Computed values

According to DFT (LDA), the (11-20) surface of HgBi2 [P-3m1] (9.0 Å film) has a VBM depth below vacuum of 4.53 eV.
According to r2SCAN+U, Cs2NaPuCl6 [Fm-3m] has an energy above the ground-state hull of 0.0 meV/atom and a ρ_calc of 3.82 g/cm^3.
At the DFT-r2SCAN level, FeRh6Pt5 [Immm, No. 71] shows a Fe 3d PDOS at EF (states/eV/Fe atom) of 0.45, a Rh 4d PDOS at EF (states/eV/Rh atom) of 1.44 and a Pt 5d PDOS at EF (states/eV/Pt atom) of 0.98.
According to DFT-r2SCAN, substitutional chlorine on the carbon site neighboring substitutional magnesium on the silicon site in 4H-SiC has an ε(0/+) − Ev of 1.98 eV and an ε(−/0) − Ev of 2.39 eV.
At the DFT-r2SCAN level, BaAg2GeS4 [I-42m, No. 121] shows a density-of-states mass of conduction electrons of 0.24 m₀, a NC (300 K) of 3e+18 cm⁻³, an E_CB2 − E_CB1 of 1.94 eV, a mh* of 0.59 m₀, an effective hole mass for density of states calculations of 0.59 m₀ and a hole effective density of states (Nv) at 300 K of 1.1e+19 cm⁻³.
At the DFT-r2SCAN level, Ag4Zn5 [I4/mmm, No. 139] shows a ħω_ph at 50% of cumulative ρ(77 K) of 9.5 meV.
At the DFT-r2SCAN level, Ca3In2P4 [C2/c] shows a CBM effective mass of 0.85 m₀.
At the r2SCAN with HSE06 band edges level, an antimony-on-cadmium antisite in K3Cd2SbO6 [C2/m, No. 12] (at the allowed chemical potentials that minimize its formation energy) (remark: further charges may be stable) shows an E_form at the VBM (q = +3) of -5.09 eV and an E_form at the VBM (q = +2) of -2.95 eV.
At the DFT-r2SCAN level, the neutral selenium vacancy in Sr4As2Se [I-42d, No. 122] (μ_Se at the Se-rich limit) shows an E_form of 5.00 eV.
At the DFT-r2SCAN level, K3La2PrO6 [C2/m, No. 12] shows a valence-band separation Ev1 − Ev2 of 0.00 eV.
According to r2SCAN+rVV10, HfSe2/BiClTe bilayer has an interlayer adhesion energy of 12.46 meV/Å^2, an interface spacing of 3.566 Å and an interface dipole of 0.069 eV.
According to DFT-r2SCAN, L12-ordered CoPt3 has a mean atomic volume of 14.5 Å³ per atom. When it is measured, the volume is 14.06 Å³/atom (diffraction).
According to r2SCAN+rVV10, Cs4In2S5 [P-1, No. 2] has an energy above the ground-state hull of 0.0 meV/atom, an energy of cohesion of 3.44 eV per atom and a ρ_calc of 4.06 g/cm^3.
At the DFT-HSE06 level, AgCr2BiF8 [I422, No. 97] (remark: without LO-TO splitting) shows an ω_max(Γ) of 485 cm^-1.
At the DFT-r2SCAN level, YRuCuGe2 [I-4m2] shows a magnetic moment of 0.00 μ_B/atom.
According to DFT-HSE06, Rb2MgSnCl6 [Fm-3m, No. 225] has a calculated E_gap of 3.86 eV.